Calculated properties

At the hybrid DFT (HSE06) level, a random alloy of Sc0.9In0.1NbO4 [P2/c] shows a bandgap calculated with spin–orbit coupling (SOC) of 5.14 eV.
According to DFT (r2SCAN), LiBC₂O₄F₂ [Cmcm] has an elastic modulus c44 of 16.8 GPa, an elastic modulus c55 of 10.1 GPa and an elastic modulus c66 of 2.6 GPa.
According to LAK, tetragonal Mn₂B [I4/mcm] (remark: in its own antiferromagnetic order) has a net magnetization of 0.00 Bohr magnetons per atom.
According to DFT (r2SCAN), LaMg2VN4 [Pmn21] has a density of states effective mass for electrons of 6.0 m₀, an effective density of states in the conduction band at 300 K of 3.7e+20 per cm³, an energy difference between the first and second conduction bands of 0.00 eV, an effective mass of holes of 1.9 m₀, a m*_DOS,h of 3.0 m₀ and an effective valence band density of states (300 K) of 1.3e+20 per cm³.
According to DFT (r2SCAN), Bi2CuO4 [P4/ncc] (remark: without LO-TO splitting) has a highest optical phonon frequency at Γ of 584 1/cm. When Bi2CuO4 (P4/ncc) is measured, the highest zone-centre phonon is 589 cm⁻¹ (film, 700 nm, 295 K, Raman).
At the r²SCAN with spin–orbit coupling level, electrons in the conduction band of NaHF₂ [I4/mcm] shows a Seebeck coefficient at 900 K and a carrier concentration of 1e+18 cm⁻³ of -563 uV/K, a Seebeck coefficient at 900 K and a carrier concentration of 1e+19 cm⁻³ of -366 uV/K and a Seebeck coefficient at 900 K and a carrier concentration of 1e+20 cm⁻³ of -179 uV/K.
According to rSCAN, Sn₂BeMgP₄ [I-4] has a calculated minimum direct band gap of 1.501 eV.
According to r²SCAN+rVV10, a small hole polaron in ZrGeTe₄ [Cmc2₁] (remark: no self-trapped carrier was found) has an EST of 0.00 eV.
At the DFT (r2SCAN) level, Bi₂Pd₇SrP₂ [C2/m] shows a volume of 19.7 Å³/atom.
According to DFT (r2SCAN), SnGa₃Cu₄La₂ [P-4m2] has a bulk resistivity times mean free path along the axis where the product is largest of 22.1 ×10⁻¹⁶ Ω m².
At the GW (G₀W₀@r²SCAN) level, AuAgF₅ [P-1] shows a calculated minimum direct energy gap of 2.07 eV, a quasiparticle residue at the top of the valence band of 0.65 and a quasiparticle weight at the conduction band minimum of 0.63.
According to r²SCAN+rVV10, an orthorhombic GeSe(001)/monoclinic AlNbO₄(20-1) stack has a work of separation W_sep of 0.44 J/m2, a shortest nearest-neighbour distance across the interface of 2.06 Å and an interface dipole of 0.35 eV.